BaZn3O4 (I4/mcm, no. 140) was studied in r²SCAN, where its volume equals 16.8 Å3/atom.
PdV2Te6 (C2/m, no. 12) was studied in r2SCAN+rVV10, where its volume equals 26.0 Å3/atom.
Zr2O3 (P-4m2, no. 115) was studied in r²SCAN, where its volume equals 11.3 Å3/atom.
Within HSE, spinel CdIn2O4 (Fd-3m, no. 227) (external pressure of 4 GPa) is found to have a volume of 13.6 Å3/atom. Experimentally, CdIn2O4 (Fd-3m) at ambient pressure has a volume of 13.75 Å³/atom (diffraction).
Within r²SCAN, Y2PdAg (P4/mmm, no. 123) (-1% isotropic strain within the (110) plane) is found to have a volume of 22.4 Å3/atom.
GaAl4N2P3 (I-4m2, no. 119) (-1.2% isotropic strain within the (001) plane) was studied in r²SCAN, where its volume equals 15.6 Å3/atom.
Ti6FeZn2 (P-62m, no. 189) was studied in r²SCAN, where its volume equals 15.8 Å3/atom.
CdSbS2Br (C2/m, no. 12) was studied in GGA-PBEsol, where its volume equals 23.9 Å3/atom. In the lab, it shows a volume of 24.56 Å³/atom (293 K, diffraction).
YIrWO6 (P21/c, no. 14) (NSP calculation) was studied in r²SCAN, where its volume equals 12.4 Å3/atom.
Na2LiCdBr5 (Cmc21, no. 36) was studied in r2SCAN+rVV10, where its volume equals 26.3 Å3/atom.
Fr2FeSe2 (Ibam, no. 72) was studied in r2SCAN+rVV10, where its volume equals 36.0 Å3/atom.
Cd2OTe (I-42d, no. 122) was studied in r²SCAN, where its volume equals 23.8 Å3/atom.
KCmGeS4 (P21, no. 4) was studied in r2SCAN+rVV10, where its volume equals 25.4 Å3/atom.
Ru2InSn (Fm-3m) was studied in r²SCAN, where its volume equals 16.3 Å3/atom.
AuIrS2 (R-3m) was studied in r²SCAN, where its volume equals 19.2 Å3/atom.
BaPdSnSi2 (I4mm, no. 107) was studied in mBEEF, where its volume equals 22.2 Å3/atom.